DFT results

Compound  Symmetry  Case  Method  Remark  Result  observed
Ti₄Mn₂N (titanium manganese nitride)  Fd-3m  -  r2SCAN  -  ΔHf -0.66 eV per atom  -
gallium orthoarsenate  C222₁  p-type conduction  r2SCAN+SOC  The holes are so heavy that they may hop rather than move in bands, which the calculation assumes  peak τ-scaled power factor σS²/τ at 300 K 13 ×10¹⁰ W/(m K² s); peak τ-scaled power factor σS²/τ at 600 K 14 ×10¹⁰ W/(m K² s); peak τ-scaled power factor σS²/τ at 900 K 14 ×10¹⁰ W/(m K² s)  -
Tl₄Ce₃NpS₈ (thallium cerium neptunium sulfide)  R-3m  -  r2SCAN+rVV10  -  V/N 27.9 Å^3/atom  -
CuSi₂P₃  Cc  vanadium replacing Cu  r2SCAN with HSE06 band edges  -  unpaired electron count at charge +2 2; unpaired electron count at charge +1 3; unpaired electron count at charge 0 4  -
KYMg₂S₄ (potassium yttrium magnesium sulfide)  R-3m  -  HSE06  -  net magnetic moment μ 0.00 μ_B/atom  -
Nb₁₂RhAu₃ intermetallic  Pmmm  -  r2SCAN  -  ρ 10.7 g/cm3  -
ZrNiB₄ (zirconium nickel boride)  Cmmm  -  r2SCAN  -  bare intraband plasma frequency ħω_p 3.51 eV; smallest principal Drude plasma energy ħω_p 2.80 eV; lowest bulk plasmon energy 21.84 eV; solar absorptivity of the opaque material 48 %; visible transmittance T_vis at a film thickness of 10 nm 29 %; spectral extent of optical hyperbolicity 0.00 eV  -
C₃H₄N₄  P-1  -  HSE06  -  calculated bandgap energy 3.53 eV  -
Y₆MgNi₂ intermetallic  Immm  -  r2SCAN  -  CIE L* 78; a* 2; CIE b* 2; metric chroma C*ab 3  -
ScInBiO₂ (scandium indium bismuth oxide)  I4mm  biaxial ε∥ = +1.2%, (001) plane  r2SCAN  -  V/N 18.6 Å^3/atom  -
ordered Cd₀.₅Zn₀.₅Te  P3m1  interstitial H atom  r2SCAN+rVV10 with HSE06 band edges  -  transition level ε(+/−) measured from the VBM 0.87 eV; transition level ε(+/−) measured down from the CBM 0.82 eV  -
herzenbergite (tin(II) sulfide)  -  -  PET-MAD-S 1.6 (machine-learned potential)  -  V/N 25.3 Å^3/atom  volume = 24.19 Å³/atom (diffraction)
SrCu₂(TeO₃)₂Cl₂  P2₁  evaluated at temperature T = 600 K  r2SCAN  -  frequency at which the normalised accumulated lattice thermal conductivity reaches 50% 37 cm^-1; frequency at which the normalised accumulated lattice thermal conductivity reaches 90% 111 cm^-1  -
LaSiBO₅ stillwellite  P3₁  Si vacancy  r2SCAN with HSE06 band edges  -  unpaired electron count at charge +2 0.00; unpaired electron count at charge 0 2; unpaired electron count at charge -1 1; unpaired electron count at charge -2 0.00; unpaired electron count at charge -4 0.00  -
TiAl₃ (101) grown on ZnSiN₂ (010), fit 2  -  -  r2SCAN+rVV10  -  minimum interfacial distance 1.89 Å; dipole potential step across the interface 0.0427 eV  -
ScTiTaO₆ (scandium titanium tantalum oxide)  P4₂nm  electrons as charge carriers  r2SCAN+SOC  -  peak τ-scaled power factor σS²/τ at 300 K 16 ×10¹⁰ W/(m K² s); peak τ-scaled power factor σS²/τ at 600 K 28 ×10¹⁰ W/(m K² s); peak τ-scaled power factor σS²/τ at 900 K 31 ×10¹⁰ W/(m K² s)  -